Computed values

CdZn6S7 in R3m by Stillinger-Weber (force field) => compression modulus 77 GPa
ε-FeSi-type NiSi by r²SCAN => compression modulus 204 GPa [experiment: bulk modulus 161 GPa (powder, diamond anvil cell XRD at room temperature)]
yttrium platinum oxide Y8Pt8O27 in C2 by r²SCAN => compression modulus 202 GPa
cesium rubidium selenide Cs3RbSe2 in Ibam by SevenNet-0+D3(BJ) (machine-learned potential) => compression modulus 14 GPa